Simulation summary

r2SCAN+rVV10 predicts that C12H24AgI3S6 in C2/m, monoclinic has an atomic volume of 12.0 Å3/atom. In experiments on it, the volume is 12.63 Å³/atom (290 K, diffraction).